| Compound | Space group | Theory | Volume [Å³ per atom] | observed |
|---|---|---|---|---|
| B2 CoAl | Pm-3m | r2SCAN | 11 | - |
| Sc2O3 (scandia) | R-3c, rhombohedral | HSE06 | 12 | Sc2O3 (Ia-3): volume 11.92 Å³/atom (diffraction) |